First-principles data

| Crystal | Symmetry | System | Functional | Driving force to decompose in water at pH 7 and 1.23 V [eV per atom] | Share of its atoms other than O and H that dissolve or leave as gas at pH 7 and 1.23 V [%] | Volume of the solids with oxygen that it turns into at pH 7 and 1.23 V, over its own |
|---|---|---|---|---|---|---|
| FeNi7 | Fm-3m | pH: 7 | a Pourbaix diagram (r2SCAN, with tabulated energies of ions and oxides) | 2.58 | 81 | 0.4 |